Computed values

trigonal SrNb₂S₆ [P-31m] was studied in BLYP, where its energy of formation equals -1.21 eV/atom.
Within HSE06, monoclinic Ga₂TiO₅ [P2₁] is found to have a calculated band gap of 4.84 eV.
Within r²SCAN+rVV10, a-Si₀.₇₅P₀.₁₁Mg₀.₀₈K₀.₀₆O₁.₈₉ (remark: a learned potential made the glass) is found to have a Cahill-Pohl minimum thermal conductivity at 300 K of 0.97 W/(m K), a Cahill-Pohl minimum thermal conductivity at high temperature of 1.1 W/(m K), a longitudinal speed of sound of 5.49 km/s and a transverse speed of sound of 3.24 km/s.
Within r²SCAN+rVV10, a sheet of NbW4S8Se2 [Cm] (1 layer) is found to have a cleavage energy of 0.39 J/m2.
tetragonal Sr₂FeCrAsO₃ [P4/nmm] was studied in r²SCAN, where its distance to the next valence band of its spin equals 0.70 eV.
As measured, SrMn2As2 (P-3m1) has an ordered moment of 3.6 μB (trigonal CaAl2Si2-type, for Mn, neutron diffraction). trigonal SrMn₂As₂ [P-3m1] was studied in BEEF-vdW, where its spin moment of Mn equals 3.83 μB.
Within r²SCAN, trigonal Ba₅Pt₂O₉ [P321] (temp. 600 K) is found to have a lattice thermal conductivity of 1.1 W/(m K), an isotopically pure lattice thermal conductivity of 1.1 W/(m K), a lattice thermal conductivity in 100 nm grains of 1.0 W/(m K), a lattice thermal diffusivity of 0.47 mm²/s, an isochoric heat capacity of 2.37 MJ/(m³ K) and a heat capacity weighted anharmonic linewidth percent of frequency of 4.5.
Within r²SCAN+rVV10 shifted to the HSE06 gap, Pb2Sn3S8 [C2/m] is found to have a refractive index at 589 nm (at 26° from a) of 3.11, a refractive index at 589 nm (along b) of 3.20 and a refractive index at 589 nm (at 45° from c) of 3.31.
Within r²SCAN, orthorhombic Ca₅Ga₆O₁₄ [Cmc2₁] is found to have a static permittivity of 10.5.
Within EAM (force field), tetragonal PdPt₄Ni₃ [I4/mmm] is found to have a volume of 13.2 Å³/atom.
Sr4Hf3ZrO12 [P-1] was studied in HSE06, where its calculated band gap with spin-orbit coupling equals 5.61 eV.
monoclinic CaSeO₄ (calcium selenate) [P2₁/c] was studied in r²SCAN shifted to the HSE06 gap, where its onset of direct absorption at 1 per μm equals 6.35 eV, its calculated onset above band gap equals 0.32 eV, its onset of direct absorption at 10 per μm equals 6.98 eV, its direct absorption at 589 nm equals 0.00 per μm and its efficiency of an ideal solar cell 0.5 μm thick by direct absorption equals 0.0 %.
Within r²SCAN, hexagonal Y₅Ge₃C [P6₃/mcm] is found to have an absorption of a small sphere in water (400 to 700 nm) of 15 μm²/μm³ and an absorption of a small sphere in water (700 to 1350 nm) of 6.3 μm²/μm³.
Within r²SCAN+rVV10, monoclinic Cs₂CeThSe₄ [P2/m] is found to have a sizes of spin moments (with spin-orbit coupling, Ce) of 1.11 μB.
Within HSE06 with spin–orbit coupling, mobile electrons in calcite calcium carbonate is found to have a highest power factor over relaxation time (300 K) of 14 ×10¹⁰ W/(m K² s), a highest power factor over relaxation time (600 K) of 38 ×10¹⁰ W/(m K² s) and a highest power factor over relaxation time (900 K) of 50 ×10¹⁰ W/(m K² s).
tetragonal V₃W₅Cu₂ [P4/nmm] was studied in r²SCAN, where its largest atomic moment equals 1.46 μB and its lead of parallel spins over the best other order equals -70 meV per magnetic atom.
In the lab, FeF2 (P42/mnm) shows a Debye temperature of 298 K (powder, bulk sample, from Mössbauer data, Mössbauer spectroscopy). Within r²SCAN+U, rutile FeF2 [P42/mnm] is found to have a bulk over shear modulus of 3.15, a longitudinal sound speed of 6.02 km/s, a transverse sound speed of 2.84 km/s, a mean sound speed of 3.20 km/s, a Debye temperature of 413 K and a minimum lattice thermal conductivity of 1.2 W/(m K).
Within r²SCAN+rVV10, tetragonal Ca₈Sb₅Br [I-4] is found to have a nearest neighbours (Ca–Sb) of 3.10 Å and a nearest neighbours (Ca–Br) of 3.19 Å.
orthorhombic YAsTe [Pnma] was studied in r²SCAN+rVV10, where its rms displacement along one axis at 0 K (Y) equals 0.039 Å, its rms displacement along one axis at 0 K (As) equals 0.041 Å and its rms displacement along one axis at 0 K (Te) equals 0.036 Å.
Within r²SCAN+rVV10, rhombohedral Tl₂AgScCl₆ [R-3] is found to have a distance to the next valence band of 0.00 eV.
Within r²SCAN, rhombohedral ZnCN₂ (zinc cyanamide) [R-3m] is found to have an electronic permittivity of 4.49, an ionic permittivity of 11.8, a refractive index of 2.12, a birefringence of 0.762, a reflectance below the gap of 0.129 and an electronic polarisability of 5.44 Å³ per formula unit.
CsRe(H3PO4)(HPO4)2 [P-1] was studied in r²SCAN, where its elastic constant (C44) equals 14.0 GPa, its elastic constant (C55) equals 12.0 GPa, its elastic constant (C66) equals 8.4 GPa, its elastic constant (C14) equals -1.9 GPa, its elastic constant (C15) equals 0.1 GPa and its elastic constant (C16) equals -5.0 GPa.
triclinic SbBr₅Cl₆ [P-1] was studied in r²SCAN+rVV10, where its volume equals 29.8 Å³/atom.
Within r²SCAN, triclinic Li₃Ta₃TeO₁₂ [P1] is found to have a field gradient Vzz (Te) of 1.91 ×10²¹ V/m² and a field gradient's asymmetry (Te) of 0.68.
Within r²SCAN+U, monoclinic Ca₂CrVO₇ [Cm] is found to have a calculated band gap of 0.59 eV.
triclinic LaNCl₃ [P-1] was studied in r²SCAN+rVV10, where its quadrupole coupling size (N) equals 5.69 MHz and its highest NQR line (N) equals 4.29 MHz.
The point defect S_O in gamma-tungsten(VI) oxide (4e (0.22, 0.04, 0.51)) was studied in r²SCAN with HSE06 band edges (remark: further charges may be stable), where its emission width at 300 K (hole capture at charge 0) equals 0.65 eV.
Within Boltzmann equation in r²SCAN, antiperovskite Li3OBr [Pm-3m] (temperature: 300) is found to have a mean lattice thermal conductivity in r2SCAN at 300 K of 5.1 W/(m K), a lattice thermal conductivity in its worst direction at 300 K by the Boltzmann equation in r2SCAN of 5.10 W/(m K), a ratio of the best direction's lattice thermal conductivity to the worst's at 300 K by the Boltzmann equation in r2SCAN of 1.00, a mean width of the phonons, as a share of their frequency, at 300 K by the Boltzmann equation in r2SCAN of 4.06 % and a share of the lattice thermal conductivity that is tunnelling between modes at 300 K by the Boltzmann equation in r2SCAN of 7.74 %.
GaAlGe2Si4Te2 [R3m] was studied in HSE06, where its complexity factor of the electrons in HSE06 equals 10.7, its electron mass in HSE06, in the lightest direction equals 0.27 mₑ, its electron mass in HSE06, in the heaviest direction equals 1.72 mₑ, its least vertical distance from the electrons' band to the next, near its edge, in HSE06 equals 0.09 eV, its assured complexity factor of the electrons in HSE06 equals 10.7 and its assured density-of-states mass of the electrons in HSE06 equals 1.83 mₑ.
The point defect Li_Zn in tetragonal ordered Mg₀.₂₅Zn₀.₇₅S [I-42m] (Wyck. 4d, x/a = 0, y/b = 0.5, z/c = 0.25) was studied in r²SCAN with HSE06 band edges (remark: further charges may be stable), where its unpaired electrons (charge 0) equals 1 and its unpaired electrons (charge -1) equals 0.00.
Within r²SCAN+U, triclinic Na₄MnSbO₆ [P1] is found to have a Curie temperature of 2.6 K, a mean field temperature of 3.9 K, a Curie Weiss temperature of 3.9 K, a magnon bandwidth of 1.1 meV, a spin wave stiffness of 1.8 meV Å² and an exchange stiffness of 0.02 pJ/m.
a-Ta₀.₅La₀.₂₅Nb₀.₂₅O₂.₂₅ was studied in r²SCAN+rVV10 (remark: a learned potential made the glass), where its mean Born charge (La) equals 4.51 e, its mean Born charge (Nb) equals 5.77 e, its mean Born charge (O) equals -2.43 e and its mean Born charge (Ta) equals 5.86 e.